Calculated properties

Y-Tc compound YTc2 in P63/mmc, at: M
functional: PET-OMAD, harmonic, on a structure that the potential relaxed and DFT didn't
upper-to-lower edge frequency ratio of the lowest phonon band gap (machine-learning potential, 1 if no gap): 1
vibrational zero-point energy calculated with a machine learning force field: 28.5 meV/atom
vibrational entropy at 298 K from a machine-learning potential: 103.5 J/(mol K)
softest M-point phonon frequency from a machine-learned force field (MLFF, imaginary given as negative): 73 cm-1

Zr5BSb3 in P63/mcm
functional: PET-MAD, by thermodynamic integration
melting temperature from a universal interatomic potential: 2329 K
ΔH_fus (uMLIP): 353.7 kJ/mol
ΔV_fus/V from a universal MLIP: 10.7 %

wurtzite BAs
functional: DFT (PBE)
lowest q = 0 optical phonon frequency ν_opt (minus sign if imaginary): 132.8 cm-1
average linear thermal expansion coefficient at room temperature: 4.272 ppm/K
in-plane (⊥ c) coefficient of linear thermal expansion at room temperature: 4.156 ppm/K
αc at room temperature: 4.504 ppm/K
Grüneisen parameter at room temperature: 0.820
heat capacity at room temperature under constant pressure: 34.86 J/(mol K)
experimental value: BAs (F-43m): linear thermal expansion coefficient 4.2 10⁻⁶/K (298 K, X-ray diffraction), heat capacity 34.99 J/(mol K) (298 K); BAs (cubic, F-43m): Grüneisen parameter 0.82; BAs (zinc blende, F-43m): linear thermal expansion coefficient 4.2 10⁻⁶/K (300 to 773 K, powder XRD); BAs (zincblende, F-43m): linear thermal expansion coefficient 3.6 10⁻⁶/K

Li4Ti11B6O12 in P321
functional: r²SCAN, harmonic
ratio of the frequencies just above and just below the lowest phonon gap in r2SCAN (1 for a gapless spectrum): 1
vibrational zero-point energy at the r²SCAN level: 81.2 meV/atom
entropy of lattice vibrations at 298 K at the r2SCAN level: 432 J/(mol K)

W2Te3O15 in R-3c, element: Te
functional: r²SCAN, harmonic
ratio of the frequencies just above and just below the lowest phonon gap in r2SCAN (1 for a gapless spectrum): 1.21
vibrational zero-point energy at the r²SCAN level: 76.6 meV/atom
entropy of lattice vibrations at 298 K at the r2SCAN level: 332 J/(mol K)
mean vibration frequency of tellurium atoms with the r²SCAN meta-GGA: 261 cm-1
Te-sublattice mean force constant at the r2SCAN level: 688 N/m
one-dimensional root-mean-square displacement of tellurium at 0 K from r2SCAN: 0.0267 Å

calcium lanthanum aluminum oxide Ca2LaAlO5 in P4mm
functional: PET-OMat, quasi-harmonic to first order, at constant pressure (on a structure that the potential relaxed and DFT didn't)
heat capacity at constant pressure at 300 K by a learned potential: 188.1 J/(mol K)

AlB2-type ZrB2 in P6/mmm
functional: PET-OMAD-S (machine-learned potential)
average linear thermal expansion coefficient at room temperature: 6.002 ppm/K
Grüneisen parameter at room temperature: 1.448
heat capacity at room temperature under constant pressure: 50.22 J/(mol K)
third-law entropy at 298.15 K: 38.22 J/(mol K)
experimental value: linear thermal expansion coefficient 5.69 10⁻⁶/K (298 to 773 K), heat capacity 48.24 J/(mol K) (298.15 K, adiabatic calorimetry), standard entropy 35.9 J/(mol K) (298 K)

CuBO2 in I-42d
functional: r²SCAN, harmonic, at constant volume
harmonic heat capacity CV at 298 K (r2SCAN): 62.8 J/(mol K)